Calculated properties

When orthorhombic Fe₃B(1 0 0) in No. 62 is calculated with r²SCAN, the surface energy per unit area is 2.93 J m-2.
We ran r²SCAN on Nb₆TiCs₂O₁₈ in No. 164 and found that its Bader volume averaged over Cs sites is 38.3 Å3, its Bader volume averaged over Ti sites is 6.8 Å3, its Bader volume averaged over Nb sites is 9.3 Å3 and its Bader volume averaged over O sites is 14.8 Å3.
We ran PET-OMat-S (machine-learned potential) on AuCeGe in No. 186 and found that its mean atomic volume is 23.0 Å^3/atom. Experiment gives it a volume of 22.79 Å³/atom (diffraction).
We ran r²SCAN+rVV10 on BI₃ in No. 176 and found that its heat capacity per unit mass at constant volume and 298 K is 0.224 J/g·K.
We ran r²SCAN on Ta3Nb2W in P21/m and found that its ratio of absorption cross-section to particle volume for a small sphere suspended in water at wavelengths of 400 to 700 nm is 14 μm²/μm³ and its ratio of absorption cross-section to particle volume for a small sphere suspended in water at wavelengths of 700 to 1350 nm is 5.3 μm²/μm³.
When In₃₇Sc₄₇Li₆Cs₆Te₉₆ in No. 164 is calculated with r²SCAN+rVV10, the volumetric mass density is 5.52 g/cm3, the energy above the lowest-energy combination of other phases is 57 meV per atom, the atomization energy per atom is 3.93 eV per atom and the D(EF) is 0.04 per eV per atom.
When CaB₂O₄ in No. 60 is calculated with r²SCAN, the F_vib including zero-point energy at 50 K is 110 meV per atom, the F_vib including zero-point energy at 100 K is 109 meV per atom, the F_vib including zero-point energy at 200 K is 102 meV per atom, the F_vib including zero-point energy at 298 K is 89 meV per atom, the F_vib including zero-point energy at 600 K is 22 meV per atom and the F_vib including zero-point energy at 1000 K is -116 meV per atom.
We ran r²SCAN on RhLa₄LiO₈ in No. 65 and found that its valence-band separation Ev1 − Ev2 within the VBM spin channel is 0.53 eV.
When V₂O₅ in No. 115 is calculated with r²SCAN (remark: no self-trapped carrier was found), the electron self-trapping energy is 0.00 eV.
When ZnPd₂ in No. 10 is calculated with r²SCAN, the average interband ε₂ between 800 and 2500 nm is 37.
We ran r²SCAN on Eu6TaO12 in R-3 and found that its total DOS at the Fermi energy calculated with SOC is 0.52 per eV per atom.
We ran r²SCAN on FeB-type TiB and found that its compression modulus is 215 GPa.
We ran r²SCAN+rVV10 on BeTe(110) with a Si(110) overlayer and found that its separation work is 1.82 J m-2, its shortest interfacial contact distance is 2.22 angstrom and its dipole at the interface is 0.61 eV.
We ran HSE06 on wurtzite HgS and found that its calculated minimum direct energy gap is 0.46 eV. When HgS (α (cinnabar, hexagonal), P3121) is measured, the band gap is 2.0 eV.
When TlLu₃C in No. 221 is calculated with r²SCAN + SOC (remark: The undoped crystal's own electrons and holes change the coefficient by 10 μV/K or more up to 10²⁰ per cm³ at 300 K, up to 10²⁰ at 600 K and up to 10²¹ at 900 K, and the second set's often at heavier doping and lower temperature too. Those values, of which some even have their sign reversed, hang on the overlap, and on giving electrons and holes the same relaxation time. r2SCAN can close a real gap. HSE06 gives these bands no gap), the thermoelectric power of the undoped crystal at 300 K is -64 uV/K, the thermoelectric power of the undoped crystal at 600 K is -51 uV/K and the thermoelectric power of the undoped crystal at 900 K is -37 uV/K.
When RuInSr₂O₆ in No. 14 is calculated with r²SCAN, the ΔE_hull is 0.0 meV per atom, the atomization energy per atom is 5.15 eV per atom and the volumetric mass density is 6.21 g/cm3.
When Cu₉Co₄Ru in No. 187 is calculated with r²SCAN, the mean density of states in a window of roughly ±0.4 eV centred on EF is 0.586 states/eV per atom, the spin polarization ratio near the Fermi energy is -33.96 % and the maximum local spin moment is 1.893 μ_B.
We ran r²SCAN on La₄Ge₃(1 0 0) in No. 220 (terminated by half a layer of Ge, with 2 La beneath) and found that its mean in-plane tensile surface stress is 0.6 N/m.
When the (11-20) surface of PdZnF6 in R-3 (12.5 Å film) is calculated with r²SCAN+D3(BJ), the surface energy per unit area is 0.93 J m-2.
We ran r²SCAN on AlNb₃Ta₂ in No. 65 and found that its elastic stiffness constant C44 is 70.0 GPa, its elastic stiffness constant C55 is 82.5 GPa and its elastic stiffness constant C66 is 27.8 GPa.
When 121Sb Mössbauer spectroscopy of Ga₃Au₄Sr₂Sb in No. 115 is calculated with r²SCAN, the isomeric shift of Sb referred to InSb is -0.69 mm/s, the Mössbauer quadrupole coupling of antimony is 4.20 mm/s, the zz component of the Sb electric-field-gradient tensor in its principal axis system is -9.58 ×10²¹ V/m² and the asymmetry parameter η of the Sb EFG tensor is 0.00.
We ran revTPSS on kagome Bi₅Ti₃Cs and found that its mean atomic volume is 30.4 Å^3/atom.
When Sr2NiZn6 in P-3m1 is calculated with r²SCAN, the interband imaginary permittivity ε″ at 3 eV is 8.1 and the interband imaginary permittivity ε″ at 5 eV is 3.7.
When Bi₃AsSe₃ in No. 11 is calculated with r²SCAN+rVV10, the mean atomic volume is 29.6 Å^3/atom.
When PtK₂F₆ in No. 164 is calculated with PBEsol (remark: doubtful), the direction-averaged hole mass mh (harmonic mean) is 4.472 m₀.
We ran r²SCAN on In₃YLa in No. 63 (remark: metallic, and in good metals electrons carry most of the heat) and found that its K/G is 1.82, its longitudinal wave velocity is 3.79 km s⁻¹, its vt is 2.13 km s⁻¹, its mean sound velocity vm is 2.38 km s⁻¹, its characteristic Debye temperature Θ is 233 K and its theoretical minimum κL is 0.49 W/m-K.
We ran optB86b-vdW on AlPd₂ in No. 36 (on the lattice of Au2Al) and found that its mean density of states in a window of roughly ±0.2 eV centred on EF is 0.371 states/eV per atom.
We ran r²SCAN on Mn₃Ti in No. 8 and found that its worst-axis ρ0λ is 69.6 ×10⁻¹⁶ Ω m².
When Rh₂Th in No. 194 is calculated with r²SCAN, the elastic stiffness constant C11 is 213 GPa, the elastic stiffness constant C12 is 171 GPa, the elastic stiffness constant C13 is 103 GPa, the elastic stiffness constant C33 is 228 GPa and the elastic stiffness constant C44 is 30.0 GPa.
When Al₅Sc₄La₆BO₂₄ in No. 120 is calculated with an estimate of Ce³⁺'s light (r²SCAN+U ΔSCF and a learned potential's force constants, scaled to measurement), the estimated Ce³⁺ 5d–4f photoluminescence (PL) energy is 1.54 eV.
When CaTlO6I in P312 (on the lattice of BaTlO6I) is calculated with r²SCAN, the orientationally averaged electronic relative permittivity εr,∞ is 3.519 and the directionally averaged long-wavelength refractive index is 1.876.
We ran r²SCAN on BaB₄S₇ in No. 31 (at 600 K) and found that its ω at 50% κph accumulation is 54 1/cm and its ω at 90% κph accumulation is 304 1/cm.